Calculated properties

DFT-r2SCAN predicts that vacancy-ordered double perovskite Cs2SnCl6 [Fm-3m] has a mean electron mass of 0.60 m_e.
DFT-r2SCAN predicts that Sc2BC2 [I4/mmm, tetragonal] has a density of 3.50 g/cm³, an energy above competing phases of -23 meV/atom, a cohesive energy of 6.60 eV/atom and a states at Fermi level of 0.35 per eV per atom.
DFT-HSE06 predicts that NaHP2O6 [P1, triclinic] has a calculated band gap of 7.25 eV.
the Bethe-Salpeter equation (on r2SCAN's bands) predicts that LuY2O4Br [Cmcm] has a binding energy of the lowest singlet exciton by the Bethe-Salpeter equation of 0.502 eV, a height of the first bright exciton above the lowest singlet of 141 meV and a separation of the lowest singlet from the first that isn't dark of 0.000 meV.
DFT-HSE06 predicts that AgAlTe2 [P41212] has a calculated least direct gap of 2.04 eV. In the lab, AgAlTe2 (I-42d) shows a band gap of 2.3 eV.
vdW-DF3-opt2 gives CdI2-type platinum(IV) oxide a net moment of 0.00 μB/atom.
DFT-PBEsol gives Ta3CN2(010) surface [Ama2, orthorhombic] (13.6 Å thick film) (remark: doubtful: it includes the strain energy of another functional's geometry) a surface energy of 3.84 J/m2.
DFT-r2SCAN gives MgZrF6 (magnesium hexafluorozirconate) [Pn-3, cubic] a net moment of 0.00 μB/atom.